lanthanum niobium oxide (LaNb$_{3}$O$_{6}$) [Immm] by DFT-r2SCAN => density 6.64 g/cm³, cohesive energy 6.88 eV/atom, states at Fermi level 0.31 per eV per atom
SnGe2Si3N8 [Pm], +1% uniaxial strain along [001] by PET-OMat-S (machine-learned potential) => energy relative to the unstrained cell 0.818 meV/atom, uniaxial stress, positive in tension 2.211 GPa
cubic ZnS, -1% biaxial strain in the (001) plane by PET-OMAD-S (machine-learned potential) => volume 19.1 Å³/atom; vs experiment: unstrained ZnS (F-43m): volume 19.09 Å³/atom (diffraction)
BaCaAsH [P-6m2] by DFT-PBE => energy of formation -0.92 eV/atom
HfZrN$_{2}$S [P3m1] by DFT-HSE06 => calculated band gap 1.57 eV
intermetallic NbMo, (010) thin film, about 9 Å thick ({110} on the underlying cubic axes), with Re for the outermost Mo by DFT-PBEsol (remark: doubtful) => density of states within about 0.2 eV of the Fermi level 0.780 states/eV per atom
K$_{2}$SiO$_{3}$ [Cmcm] by DFT-HSE06 => calculated band gap 5.57 eV
10^19.2 cm⁻³ P-doped ZnTe from growth at 1000 °C and anion share 0.3 by HSE (33% exchange) defect energies with mass action => log10 of the holes per cm³ 19.20, log10 of the compensating charge per cm³ 16.88, supersaturation -0.182 eV